Calculated properties

Within GGA-PBEsol, Ba2ZnIn (space group I4/mmm, No. 139) is found to have a cell volume per atom of 34.4 A^3/atom. Experiment gives C6H5BrN2 (P21/c) a volume of 12.28 Å³/atom (173 K, diffraction). Within r2SCAN+rVV10, C6H5BrN2 (space group P21/c, No. 14) is found to have a cell volume per atom of 11.8 A^3/atom. CuInBr4 (space group I-4, No. 82) was studied in r²SCAN, where its cell volume per atom equals 31.7 A^3/atom. Within HSE, Ti6In2N (space group P-3m1, No. 164) is found to have a cell volume per atom of 16.1 A^3/atom. MoPt (space group Pmma, No. 51) (ε_[001] = +0.5%, uniaxial) was studied in MEAM (force field), where its cell volume per atom equals 14.8 A^3/atom. Cs3RbTe2 (space group P-4m2) was studied in PBEsol+D3(BJ), where its cell volume per atom equals 51.8 A^3/atom. Within r²SCAN, Cr3Co27Pt10 (space group P-6m2, No. 187) is found to have a cell volume per atom of 12.2 A^3/atom. Ca3AuIn2 (space group P4/mmm, No. 123) was studied in r²SCAN, where its cell volume per atom equals 26.6 A^3/atom. K2TlPuBr6 (space group P21/c) was studied in r2SCAN+U, where its cell volume per atom equals 37.3 A^3/atom. ZrSnO4 (space group I41/amd, No. 141) was studied in GGA-PBEsol, where its cell volume per atom equals 13.1 A^3/atom. NbW2C2 (space group R-3m, No. 166) was studied in r2SCAN+SOC, where its cell volume per atom equals 12.0 A^3/atom. Measurements on Na3Sb (P63/mmc) find a volume of 29.48 Å³/atom (diffraction). Within HSE06+D3, Na3Sb (space group P63/mmc, No. 194) is found to have a cell volume per atom of 26.6 A^3/atom. Within r2SCAN+rVV10, Rb2AuBr3Cl (space group Amm2, No. 38) is found to have a cell volume per atom of 34.8 A^3/atom. Within r²SCAN, V3Cr2Al (space group P4/mmm, No. 123) is found to have a cell volume per atom of 13.4 A^3/atom. Within r²SCAN, Mn4ScN5 (space group I4/m, No. 87) is found to have a cell volume per atom of 9.7 A^3/atom. Mg6In2N (space group Fm-3m, No. 225) was studied in MS0, where its cell volume per atom equals 19.2 A^3/atom.